Calculated properties

Compound & Space group & System & Functional & Volume [Å³/atom] & experiment \\
\hline
SnPb$_4$Se$_2$Te$_3$ & R-3m, No. 166 & biaxially strained by +1.5% in the (0001) plane & GFN1-xTB (tight binding) & 28 & - \\
Al$_4$CuNi$_2$ & C2/m, No. 12 & - & HSE06 & 14 & - \\
Al$_2$In$_2$P$_3$Sb & Cm, No. 8 & - & HSE06 & 25 & - \\
HfFeSb & F-43m & - & r2SCAN & 19 & - \\
Ta3AsP6O24 & R3 & - & r2SCAN & 14 & - \\
Zn$_2$Ag$_2$MgSr & P-3m1, No. 164 & - & HSE06 & 22 & - \\
Zn$_2$AgI$_5$ & P1, No. 1 & - & r2SCAN & 38 & - \\
D019 Fe3Ge & P63/mmc & -3.6% biaxial strain in the (0001) plane & PBEsol & 11 & unstrained Fe3Ge (P63/mmc): volume = 12.21 Å³/atom (diffraction) \\
Li$_{10}$N$_3$Br & P-6m2, No. 187 & - & r2SCAN & 13 & - \\
ZnHg$_4$S$_5$ & I-4m2, No. 119 & - & optB88-vdW & 25 & - \\
MnZn$_2$RbCl$_8$ & P-1, No. 2 & - & r2SCAN+U+rVV10 & 24 & - \\
BaCuTe2O7 & Ama2 & - & r2SCAN & 14 & volume = 13.85 Å³/atom (diffraction) \\
4H-metallic silver & - & under uniaxial strain of -2% in the [11-20] direction & GFN1-xTB (tight binding) & 19 & unstrained Ag (P63/mmc): volume = 18.04 Å³/atom (diffraction) \\
Al$_2$In$_3$NSb$_4$ & Imm2, No. 44 & - & r2SCAN & 28 & - \\
Bi$_2$AuCuBa$_4$ & P4/mmm, No. 123 & - & LDA+U & 33 & - \\
AlGaTlKSe$_4$ & I222, No. 23 & - & HSE06 & 27 & - \\
Co$_4$WTi$_5$ & P4/mmm, No. 123 & - & r2SCAN & 14 & - \\
LuInC3N6 & R3 & - & PBEsol & 15 & - \\
RuTa$_2$CN$_2$ & Pm, No. 6 & - & r2SCAN+SOC & 11 & - \\
ZnHg$_2$MgTe$_4$ & P-4m2, No. 115 & under uniaxial strain of +1% in the [001] direction & r2SCAN & 33 & - \\
Au & Fm-3m & - & vdW-DF2 & 20 & volume = 16.96 Å³/atom (diffraction) \\
monoclinic zinc tungsten oxide & - & - & r2SCAN & 11 & volume = 11.03 Å³/atom (diffraction) \\
AgCo$_3$Ir$_2$ & P3m1, No. 156 & - & PET-OMat-S (machine-learned potential) & 13 & - \\
InV$_3$ & Pm-3n, No. 223 & - & PBEsol & 15 & - \\
Zn$_3$CuV & C2/m, No. 12 & - & r2SCAN & 13 & - \\
Cu$_2$Zn$_{0.5}$Fe$_{0.5}$SnS$_4$ & I-42m, No. 121 & randomly mixed alloy & r2SCAN & 20 & - \\
Be$_2$NdLiF$_8$ & P2$_1$, No. 4 & - & r2SCAN & 12 & - \\
barium metatitanate & P2$_1$/m, No. 11 & - & HSE06 & 19 & BaTiO3 (R3m): volume = 12.84 Å³/atom (diffraction) \\
CdZn$_3$Ir$_2$Sr$_2$ & Pm, No. 6 & - & HSE06 & 24 & - \\
CuAgPSe$_4$ & I-4, No. 82 & - & r2SCAN+rVV10 & 24 & - \\
(Gd$_{0.75}$Dy$_{0.25}$)$_2$O$_3$ & Ia-3, No. 206 & randomly mixed alloy & r2SCAN & 16 & - \\
aluminum orthotantalate & I-4m2, No. 119 & - & r2SCAN & 11 & AlTaO4 (C2/m): volume = 11.73 Å³/atom (diffraction) \\